{"formula": "monoclinic disodium carbonate", "xc": "HSE06+D3", "volume per atom [Å³/atom]": 10.9, "experimental value": "volume = 11.52 Å³/atom (diffraction)"}
{"formula": "hcp rhenium", "case": "-1.5% biaxial strain in the (10-10) plane", "xc": "PBE", "volume per atom [Å³/atom]": 14.7, "experimental value": "unstrained Re (P63/mmc): volume = 14.71 Å³/atom (diffraction)"}
{"formula": "clausthalite (lead monoselenide)", "case": "at 2 GPa", "xc": "GFN1-xTB (tight binding)", "volume per atom [Å³/atom]": 25.5, "experimental value": "PbSe (Fm-3m) at ambient pressure: volume = 28.71 Å³/atom (diffraction)"}
{"formula": "TiTaRu2", "sg": "P4/mmm", "xc": "MACE-MPA-0 (machine-learned potential)", "volume per atom [Å³/atom]": 15.2}
{"formula": "Th3BeSi3H2", "sg": "P-62m", "xc": "r2SCAN", "volume per atom [Å³/atom]": 19.5}
{"formula": "Li3In", "sg": "P63/mmc", "xc": "PBE", "volume per atom [Å³/atom]": 18.9}
{"formula": "B2NAs", "sg": "P-4m2", "case": "-2% biaxial strain in the (001) plane", "xc": "PET-OMat-S (machine-learned potential)", "volume per atom [Å³/atom]": 9.5}
{"formula": "palladium phosphide sulfide", "sg": "C2/c", "xc": "PBE", "volume per atom [Å³/atom]": 20.6}